Computed values

Compound; Space group; System; Theory; Remark; Result; lab value
Bi2MgSnO6; R3; free carriers (electrons); r2SCAN+SOC; -; "Seebeck coefficient α for a doping density of 1e+18/cm³ at 300 K -576 uV/K; Seebeck coefficient α for a doping density of 1e+19/cm³ at 300 K -379 uV/K; Seebeck coefficient α for a doping density of 1e+20/cm³ at 300 K -193 uV/K; Seebeck coefficient α for a doping density of 1e+21/cm³ at 300 K -58 uV/K"; -
U2OsAl3; P6_3/mmc; -; r²SCAN; metallic, and in good metals electrons carry most of the heat; "Pugh's ductility index (B/G) 1.56; P-wave velocity V_P 4.34 km s⁻¹; transverse sound velocity 2.55 km s⁻¹; mean sound velocity v_m 2.83 km s⁻¹; Debye temp. 317 K; minimal lattice thermal conductivity (k_min) 0.74 W/mK"; -
Pt5CoAl4; P4/mmm; -; PET-OMat-S (machine-learned potential); -; E_form -0.77 eV per atom; -
C16H10O5; Pc; -; r2SCAN+rVV10; -; "C 2p electron count per atom (filled states) 2.7; centre of gravity of the occupied C 2p states with respect to the top of the valence band -4.56 eV; H 1s electron count per atom (filled states) 0.7; centre of gravity of the occupied H 1s states with respect to the top of the valence band -5.21 eV; O 2p electron count per atom (filled states) 4.5; centre of gravity of the occupied O 2p states with respect to the top of the valence band -3.59 eV"; -
3R-tungsten(IV) sulfide; R3m; -; r2SCAN+rVV10; -; volume 18.1 Å3/atom; volume 17.74 Å³/atom (diffraction)
GaN channel with an a-Nb0.8Ta0.2O2.5 dielectric; -; -; r2SCAN with hybrid band edges; "a learned potential made the glass; this method failed a lab check: barrier for electrons"; conduction band offset (insulator relative to the semiconductor) 0.797 eV; -
A15 Cr3Si(100) on a fcc Au(100) substrate; -; -; r2SCAN+rVV10; -; "work of separation W_sep 3.14 J/m2; shortest interatomic distance across the interface 2.50 Å; work function difference (film minus the substrate) -1.03 eV"; -
YPd4Ge12; Im-3; -; r²SCAN; -; "(V_xx − V_yy)/V_zz at the Ge site 0.17; Ge NQCC (absolute value) 21.2 MHz; highest NQR transition frequency for Ge 3.53 MHz"; -
MgPbSeS; P1; -; HSE06; -; lowest zone-center optical phonon frequency (negative if imaginary) 20.10 cm-1; -
Zr2Ag; I4/mmm; -; rVV10; -; E_form -0.11 eV per atom; -
NaBeAsO4; I-4; -; r²SCAN; -; "hole eff. mass (ab plane) 3.3 mₑ; hole effective mass along [001] 2.5 mₑ"; -
LaZnF5; C2/c; -; r²SCAN; -; specific heat at constant volume at 298 K 0.518 J g⁻¹ K⁻¹; -